Simulation summary

Within DFT (LDA), BiAgSe2 in P-421m, No. 113 is found to have a calculated electronic band gap of 0.3 eV. Experiment gives BiAgSe2 (P-3m1) a band gap of 0.6 eV (at an unstated temperature). In3Te2 in C2/m, No. 12 was studied in hybrid DFT (HSE06), where its calculated electronic band gap equals 0.0 eV.